formula	symmetry	case	method	remark	calculated optical bandgap [eV]	lab value
bixbyite dysprosia	-	r2SCAN-optimized structure	r2SCAN with independent particles and HSE06's gap, where absorption reaches 1 per μm	4f levels left out	5.53	band gap = 4.9 eV (optical edge)
Zn2PN3	Cmc2_1	r2SCAN-optimized structure	G0W0 and the Wannier-Mott model, for the lowest exciton, which may be dark or indirect	estimated for the indirect exciton, with the direct one at 5.26 eV, and with the binding by the Wannier–Mott model	4.28	band gap = 3.7 eV (powder, diffuse reflectance)